Calculated properties

Crystal  Symmetry  Case  Functional  Remark  Result  observed
AlB2-type TaB2  -  -  revPBE  -  DOS within ~0.4 eV of E_F 0.321 states/eV per atom  -
Sn3Ge3As8  R-3m  -  MACE-MPA-0 (machine-learned potential)  -  lowest q = 0 optical phonon frequency ν_opt (minus sign if imaginary) -36.34 1/cm  -
TeBr2Cl2  I-42m  -  r2SCAN+rVV10  -  formation enthalpy -0.60 eV atom⁻¹  -
InLiO2  I4_1/amd  +2% biaxial strain in (001), no Poisson relaxation  HSE06@PBE  -  computed energy band gap 3.22 eV  InLiO2 (I41/amd): optical gap 4.0 eV (from a Tauc plot, at an unstated temperature, by diffuse reflectance, on a powder)
TlBiO2  P2/c  -  r2SCAN+rVV10  -  density ρ 9.27 g/cc; decomposition energy (negative if stable) 11 meV atom⁻¹; E_coh 3.73 eV atom⁻¹  -
PbSnSSe  R3m  -  PET-OMAD-S (machine-learned potential)  -  arithmetic mean of the Voigt and Reuss shear moduli 24.60 GPa; VRH-averaged elastic modulus E 63.84 GPa; C11 85.32 GPa; C12 29.90 GPa; C13 44.01 GPa; C33 67.31 GPa  -
In3Zr (110)  I4/mmm  -  r2SCAN+rVV10  -  WF 4.10 eV  -
SnSe  Pmn2_1  -  r2SCAN  -  m*_DOS,e 0.55 m_0; minimum directional electron effective mass 0.25 m_0; electron effective mass in the heaviest direction 0.35 m_0; vertical energy gap from the conduction band edge to the next band up 0.50 eV; valence-band DOS effective mass 1.57 m_0; hole effective mass in the lightest direction 0.39 m_0  SnSe (orthorhombic, Pnma): hole mass 0.15 m_e (density-of-states)
LuIn4P5S20  C2  -  r2SCAN+rVV10  -  e_33,max 0.31 C/m2; maximum longitudinal piezoelectric strain coefficient 7.7 pC/N; g_33,max 84.3 mV m/N; maximum shear piezoelectric coefficient 24.3 pC/N; hydrostatic charge constant (d_h) 0.1 pC/N; maximum thickness-extensional electromechanical coupling k_t² 1.9 %  -
Ta2O5  I4/mmm  -  LDA  -  formation enthalpy -3.00 eV atom⁻¹  Ta2O5 (β): formation enthalpy -489 kcal/mol (powder, 298.15 K, combustion bomb calorimetry)
GeS  P-6m2  -  r2SCAN  -  DOS within ~0.2 eV of E_F 0.267 states/eV per atom; mean Fermi speed 7.140 10⁵ m/s  -
BiK2Cs  Fm-3m  -  PBEsol  -  lowest q = 0 optical phonon frequency ν_opt (minus sign if imaginary) 41.08 1/cm  -
AgNaO2  Cmcm  -  r2SCAN  -  computed Kane energy E_P of the lowest direct interband transition 0.00 eV  -
KCaAs  P4/nmm  -  HSE06  -  net magnetization 0.00 μ_B/atom  -
TaLaO4  P2/c  +1% strain applied along the [001] axis  PBEsol  without LO-TO splitting  highest optical phonon frequency at Γ 778 1/cm  unstrained TaLaO4 (P21/c): highest zone-centre phonon 832 cm⁻¹ (polycrystal, 97.5% dense, infrared reflectivity fit)
NiAs-type SnCu  P63/mmc  -  r2SCAN  -  out-of-plane (c-axis) ρλ product 8.794 10⁻¹⁶ Ω m²  -
TlNa2SbSe3  P2_13  -  r2SCAN+rVV10  -  volume 27.9 Å^3/atom  -
FeV2B2  P4/mbm  -  r2SCAN  -  formation enthalpy -0.68 eV atom⁻¹  -
AlGaInP3 (010)  Cm  6.0-Å-thick slab  WC  doubtful: it includes the strain energy of another functional's geometry  surface energy γ 0.91 J/m^2  -
VTaC2  P-6m2  -  PBEsol  -  in-plane ρ_0 × λ (⊥ c) 11.00 10⁻¹⁶ Ω m²; out-of-plane (c-axis) ρλ product 5.800 10⁻¹⁶ Ω m²  -
HfWO5  C2/c  -  HSE06  -  formation enthalpy -2.68 eV atom⁻¹  -
Ag  Fm-3m  -  PBEsol  -  DOS within ~0.4 eV of E_F 0.262 states/eV per atom; orientationally averaged unscreened plasma frequency 9.213 eV; (ρλ)_avg over directions 8.325 10⁻¹⁶ Ω m²  plasma energy 9.01 eV (from infrared optical properties)
TiYGe3  P6_3/mmc  -  optB86b-vdW  -  volume 19.1 Å^3/atom  -
hexagonal La2O2S  P-3m1  at 4 GPa  PBEsol  -  a-axis lattice constant 3.973 Å; unit-cell edge length c 6.782 Å; density ρ 6.122 g/cc; average distance from each atom to its closest neighbor 2.496 Å; shortest S nearest-neighbour distance 2.969 Å; maximum distance from S to its first-shell neighbors 2.969 Å  La2O2S (hexagonal, P-3m1) at ambient pressure: a = 4.051, c = 6.943 Å, density 5.81 g/cm³
Cu4BaRaAs4  Cmmm  wavelength: 633, thickness: 10  PBEsol, from the optical spectrum  -  Drude plasma frequency 4.28 eV  -
Mn3Ge2O9H4  P31m  -  r2SCAN+rVV10  -  volume 11.1 Å^3/atom  -
VCaNaO4  Cmcm  -  r2SCAN  -  volume 13.8 Å^3/atom  volume 13.80 Å³/atom (diffraction)
SnCsF3  Pm-3m  -  an independent-particle absorption spectrum (r2SCAN+rVV10, shifted to HSE06's gap)  -  birefringence at 589 nm 0.000; refractive index at 589 nm 2.09; computed optical absorption edge minus bandgap 0.01 eV  -
KCr(SeO4)2  C2/m  -  a test of r2SCAN's magnetic order (no splitting calculated)  -  HSE06-calculated average altermagnetic (AM) splitting of opposite-spin bands 0.000 eV  -
vacancy-ordered double perovskite PtCs2I6  -  -  r2SCAN  -  electronic part of the relative permittivity at the r²SCAN level 5.23  -
InP (110)  -  12.5-Å-thick slab  PBEsol  -  surface ionization energy 5.19 eV  surface ionisation energy 5.69 eV (zincblende, (110) face, 300 K, photoemission)
CoAl3O6  Pc  -  HSE06  -  computed energy band gap 4.16 eV  -